Computed values

double perovskite Ba₂DyTaO₆ in No. 225 was studied in r2SCAN, where its DOS effective mass m_d* of the conduction band equals 2.4 mₑ, its effective density of states for electrons at T = 300 K equals 9.3e+19 per cm³, its gap to the next-higher conduction band equals 0.00 eV, its effective mass of a hole (m*_h) equals 2.3 mₑ, its density-of-states mass m_d* for holes equals 7.3 mₑ and its N_V (300 K) equals 5e+20 per cm³. Cs2Hg5 in C2/m was studied in r2SCAN, where its mean atomic volume equals 37.0 Å^3/atom. Within PBEsol, strontium metaplumbate in No. 148 is found to have a static relative permittivity of 13.1. Within r2SCAN, FeB-type hafnium monosilicide is found to have a mean atomic volume of 16.9 Å^3/atom. As measured, HfSi (Pnma) has a volume of 16.97 Å³/atom (diffraction). Within r2SCAN, the Fe-Ni compound Fe₂Ni₃ in No. 12 is found to have a d ln μ/d ln V of the magnetic moment μ of 0.48 and a K of 199 GPa. Fe₃CuBi₂Sb₂Te₄ in No. 1 (m/n superlattice, m = 2, n = 2) was studied in SevenNet-0 (machine-learned potential) (remark: not the ground state; doubtful: it relaxed to a cell whose proportions differ from the given one's by over 8%), where its mean atomic volume equals 31.4 Å^3/atom. Within r2SCAN+rVV10, a random substitutional alloy of AgGaS₁.₂₅Te₀.₇₅ in No. 122 is found to have an alloy formation energy relative to the end members of 34.6 meV/atom, an enthalpic interaction parameter of 0.295 eV per shared site, a crystal density of 5.38 g/cm3 and a volume expansion relative to Vegard's rule of -0.6 %. Within HSE06, the Ti-Cr compound TiCr₃ in No. 71 is found to have a wavenumber of the lowest-lying optical phonon at the Brillouin zone centre (negative if imaginary) of 200.0 1/cm. Within PBEsol, ordered K₀.₅Rb₁.₅Se₀.₅Te₀.₅ in No. 160 is found to have a mean atomic volume of 44.7 Å^3/atom. Within r2SCAN, LaY2B6 in R-3m (+3% biaxial strain in the (0001) plane) is found to have an electronic density of states near the Fermi level (within about 0.2 eV) of 0.396 states/eV per atom, an energy difference ΔE with respect to the unstrained lattice of 8.290 meV/atom and an average in-plane stress (tensile positive) of 2.659 GPa. the gold tin antimonide Au₄SnSb in No. 216 was studied in r2SCAN, where its Fermi-level DOS projected onto Au 5d orbitals (per eV per Au atom) equals 0.056, its Fermi-level DOS projected onto Sn 5s orbitals (per eV per Sn atom) equals 0.092, its Fermi-level DOS projected onto Sn 5p orbitals (per eV per Sn atom) equals 0.35, its Fermi-level DOS projected onto Sb 5s orbitals (per eV per Sb atom) equals 0.049 and its Fermi-level DOS projected onto Sb 5p orbitals (per eV per Sb atom) equals 0.52. Within r2SCAN, ScTiGa2 in P4/mmm is found to have a (ρλ)_max (worst transport axis) of 37.8 ×10⁻¹⁶ Ω m². Within r2SCAN, NaY(CO3)F2 in Pnma is found to have an avg. Bader charge (Na) of 0.91 e, an avg. Bader charge (Y) of 2.38 e, an avg. Bader charge (C) of 2.39 e, an avg. Bader charge (O) of -1.34 e and an avg. Bader charge (F) of -0.83 e. ordered Ba₀.₇₅Sr₀.₂₅MoO₄ in No. 1 was studied in r2SCAN shifted to the HSE06 gap, where its refractive index in the long-wavelength limit equals 1.95, its high-frequency dielectric constant equals 3.80, its refractive index at a wavelength of 589 nm equals 1.99, its birefringence in the long-wavelength limit equals 0.033, its optical birefringence at 589 nm equals 0.036 and its ν_d equals 33. SrNiBN in No. 129 was studied in r2SCAN, where its Fermi-level DOS projected onto Sr 4d orbitals (per eV per Sr atom) equals 0.10, its Fermi-level DOS projected onto Ni 3d orbitals (per eV per Ni atom) equals 0.082, its Fermi-level DOS projected onto B 2p orbitals (per eV per B atom) equals 0.050 and its Fermi-level DOS projected onto N 2p orbitals (per eV per N atom) equals 0.038. Within r2SCAN with HSE06 band edges, a missing Br atom in lithium magnesium bromide Li₂MgBr₄ in No. 65 (at (0.26, 0, 0), Wyckoff 4g, synthesis conditions most conducive to this defect) is found to have a defect formation energy E^f for a mid-gap Fermi level of 0.01 eV. Within TM, ordered ZrSi₁.₅Ge₀.₅C₂ in No. 119 is found to have a heat of formation of 0.08 eV per atom. the Rh-Cu-Ga compound Rh₆CuGa₅ in No. 65 was studied in r2SCAN, where its incompressibility equals 214 GPa. caesium cyanide in No. 59 was studied in MACE-MPA-0 (machine-learned potential), where its mean atomic volume equals 31.4 Å^3/atom. Within r2SCAN, the hafnium cobalt aluminum germanide Hf₃CoAl₃Ge₂ in No. 189 is found to have an unscreened plasma frequency of 3.13 eV, a root mean square (RMS) electron velocity on the Fermi surface of 4.08 ×10⁵ m/s, a product of resistivity and mean free path of 21.9 ×10⁻¹⁶ Ω m², a minimum unscreened plasma frequency of 2.86 eV, a maximum plasma energy ħω_p of 3.25 eV and a ρλ product along the best axis of 20.9 ×10⁻¹⁶ Ω m². Sr2EuCu2GaO7 in Ima2 was studied in r2SCAN shifted to the HSE06 gap, where its refractive index in the long-wavelength limit equals 2.22, its high-frequency dielectric constant equals 4.93, its refractive index at a wavelength of 589 nm equals 2.45, its birefringence in the long-wavelength limit equals 0.394, its optical birefringence at 589 nm equals 0.614 and its optical absorption edge at 1 μm⁻¹ (direct transitions only) equals 2.61 eV. Within r2SCAN and PBEsol+U, Ba₃NiON₂ in No. 123 is found to have a static relative permittivity of 40.5. Within PET-OMAD-S (machine-learned potential), Zn₃STe₂ in No. 186 is found to have a wavenumber of the lowest-lying optical phonon at the Brillouin zone centre (negative if imaginary) of 26.98 1/cm, a direction-averaged lattice contribution to the thermal conductivity at 300 K of 6.447 W/m·K, a lattice contribution to the thermal conductivity normal to the c axis at 300 K of 6.665 W/m·K, a lattice thermal conductivity parallel to c (300 K) of 6.011 W/m·K and a κ_l,avg (300 K, no isotope scattering) of 6.658 W/m·K. Within HSE06, BaYZn₃CoO₇ in No. 36 is found to have a high-frequency dielectric constant of 3.88, an optical refractive index of 1.97, an optical birefringence of 0.024, an optical reflectivity at photon energies below E_g of 0.107 and an optical polarizability of 20.9 Å³ per formula unit. Within r2SCAN, the hafnium iron boride HfFe₂B₂ in No. 139 is found to have a μ_0M of 0.88 T and a spin polarization at the Fermi level of 14 %. ordered GeSe₀.₈S₀.₂ in No. 12 was studied in HSE06+SOC, where its S (undoped, 300 K) equals 152 uV/K, its S (undoped, 600 K) equals 87 uV/K and its S (undoped, 900 K) equals 63 uV/K. spinel zinc iron oxide was studied in r2SCAN+U shifted to the HSE06 gap, where its optical absorption edge at 10 μm⁻¹ (direct transitions only) equals 3.57 eV, its α at 589 nm (direct transitions only) equals 0.00 per μm and its ideal solar cell efficiency η (thickness L = 0.5 μm, direct absorption) equals 3.3 %. amorphous Si56H44 at 1.927 g/cm³ was studied in r2SCAN (remark: a learned potential made the glass), where its ε(0) equals 11.186. Within r2SCAN+rVV10, NaIrH₂Cl₈ in No. 12 is found to have a m_e* of 17.00 mₑ. Within r2SCAN with HSE06 band edges, W at the Ga position in gallium monoarsenide is found to have a number of unpaired electrons (q = +1) of 2. the strontium zinc germanide Sr₂Zn₃Ge in No. 25 was studied in r2SCAN, where its bare Drude plasma energy equals 4.06 eV, its unscreened plasma energy (minimum over polarisation directions) equals 3.71 eV, its lowest plasmon excitation energy equals 2.75 eV, its extent of the optically clear region above the plasmon energy equals 0.00 eV, its −ε′/ε″ (633 nm) equals 0.48 and its opaque-surface solar absorptance α_sol equals 46 %. the Ca-Mg-Rh compound CaMg₄Rh₂ in No. 136 was studied in r2SCAN, where its perceptual lightness L* equals 83, its CIELAB a* equals 0.00, its yellowness (b*) equals 4 and its CIE 1976 a,b chroma equals 4.